Calculations on Tl3WO3F3 (R3, #146) (under an applied pressure of 8 GPa) with DFT-r2SCAN yield a volume of 16 Å³ per atom.
With DFT-r2SCAN, we obtain for Ti4PdAg (P4/mmm, #123) a plasma frequency of 3.36 eV, a rms Fermi velocity of 3.96 ×10⁵ m/s, a resistivity times mean free path of 18.1 ×10⁻¹⁶ Ω m², a lowest plasma frequency of 3.25 eV, a highest plasma frequency of 3.57 eV and a resistivity times mean free path along best axis of 14.9 ×10⁻¹⁶ Ω m².
Calculations on full-Heusler FeCo2Ga with HISS (remark: doubtful) yield a lowest optical phonon at the zone centre (negative if imaginary) of 204.2 cm⁻¹.
Calculations on TaN(10-11) (P-62m) deposited on Cs2ZrCl6(100) (Fm-3m) with r2SCAN+rVV10 yield a shortest distance across of 2.64 Å and an interface dipole of 1.68 eV.
Calculations on Ce5ThS6 (C2/m, #12) with DFT-r2SCAN yield an energy of formation of -2.3 eV per atom.
Calculations on Pm-3m PrB6(111) on P4/nmm AcOBr(001) with r2SCAN+rVV10 with HSE06 band edges (remark: this method failed a lab check: a barrier's change between two metals on one substrate; 4f levels left out) yield an electron barrier of 1.28 eV and a hole barrier of 3.90 eV.
With HSE06+SOC, we obtain for hole-type charge carriers in AgHgSbSe2 (P21/m, #11) a highest power factor over relaxation time (300 K) of 6.6 ×10¹⁰ W/(m K² s), a highest power factor over relaxation time (600 K) of 24 ×10¹⁰ W/(m K² s) and a highest power factor over relaxation time (900 K) of 44 ×10¹⁰ W/(m K² s).
When Cu3Au (Pm-3m) is measured, the bulk modulus is 152 GPa. Calculations on L12 Cu3Au (Pm-3m, #221) with LAK yield a bulk modulus of 134 GPa.
Calculations on Yb2Cu(SO4)2(TeO3)2 (P-1, #2) with DFT-r2SCAN yield a site moments (Yb) of 0.92 μB and a site moments (Cu) of 0.71 μB.
Calculations on NbPt2Cu (P4/mmm, #123) with DFT-r2SCAN yield a mean interband ε2 from 800 to 2500 nm of 36.
Calculations on RbZnAuTe2 (Cmme, #67) with DFT-HSE06 yield a calculated band gap of 2.2 eV.
With DFT-HSE06, we obtain for HfZrTi6Mn4 (I4/mmm, #139) (under an applied pressure of 10 GPa) (remark: doubtful: the average over energy may be far from the value at the Fermi level itself, and can even change the other way) a density of states within about 0.4 eV of the Fermi level of 0.593 states/eV per atom.
With r2SCAN+rVV10, we obtain for NTe2O7 (Pnma, #62) a states at the Fermi level per eV per atom of its element (N 2p) of 0.00, a states at the Fermi level per eV per atom of its element (Te 5s) of 0.061, a states at the Fermi level per eV per atom of its element (Te 5p) of 0.054 and a states at the Fermi level per eV per atom of its element (O 2p) of 0.26.
Calculations on the (11-23) surface plane of lutetium(III) oxide (Lu2O3) (R-3c, #167) with DFT-r2SCAN yield a surface energy of 1.7 J/m².
Calculations on C9H7ClN2S2 (P21, #4) with r2SCAN+SOC yield a valence spin splitting of 0.00 meV and a conduction spin splitting of 0.00 meV.
Calculations on CaY6Co7C7 (P42/mmc, #131) with DFT-r2SCAN yield an energy of formation of -0.3 eV per atom.
With HSE06+SOC, we obtain for CB electrons in AgIn5Se4S4 (P-42m, #111) a Seebeck coefficient at 600 K (doping 1e+18 per cm³) of -366 μV/K, a Seebeck coefficient at 600 K (doping 1e+19 per cm³) of -181 μV/K and a Seebeck coefficient at 600 K (doping 1e+20 per cm³) of -58 μV/K.
Calculations on rubidium ferrite (RbFeO2) (P42/mnm, #136) with r2SCAN+U yield a calculated least direct gap of 2.53 eV.
With r2SCAN+SOC, we obtain for ScSiSe3 (R-3, #148) (remark: The undoped crystal's own electrons and holes change the coefficient by 10 μV/K or more up to 10¹⁸ per cm³ at 900 K, and the second set's often at heavier doping and lower temperature too. Those values hang on the gap, and on giving electrons and holes the same relaxation time. r2SCAN usually makes a gap too narrow. HSE06 gives these bands a gap of 2.02 eV) a undoped conductivity over relaxation time (a, 900 K) of 0.0038 ×10¹⁸ per Ω m s and a undoped conductivity over relaxation time (c, 900 K) of 0.00071 ×10¹⁸ per Ω m s.
With r2SCAN+rVV10, we obtain for C6H15NO4 (C2) a nearest neighbours (H–O) of 0.99 Å, a nearest neighbours (H–N) of 1.02 Å, a nearest neighbours (C–H) of 1.09 Å and a nearest neighbours (C–O) of 1.26 Å.
With DFT-r2SCAN, we obtain for ScZrSi (P-62m, #189) an elastic constant (C11) of 197 GPa, an elastic constant (C12) of 71.4 GPa, an elastic constant (C13) of 74.3 GPa, an elastic constant (C33) of 157 GPa and an elastic constant (C44) of 85.4 GPa.
With r2SCAN+U+rVV10, we obtain for Rb3K3NiBr8 (R-3m, #166) a quadrupole coupling size (K) of 2.26 MHz, a highest NQR line (K) of 1.18 MHz, a field gradient Vzz (Ni) of -0.006 ×10²¹ V/m², a field gradient's asymmetry (Ni) of 0.00, a quadrupole coupling size (Ni) of 0.022 MHz and a highest NQR line (Ni) of 0.011 MHz.
With r2SCAN shifted to the HSE06 gap, we obtain for AgAuV2S4 (P-3m1, #164) a calculated onset above band gap of 0.01 eV, an onset of direct absorption at 10 per μm of 0.93 eV, a direct absorption at 589 nm of 35 per μm and an efficiency of an ideal solar cell 0.5 μm thick by direct absorption of 2.6 %.
Calculations on CrBr3 (2L) with r2SCAN+rVV10 (remark: this method failed a lab check: normal stiffness) yield a normal stiffness of 44.8 GPa/nm.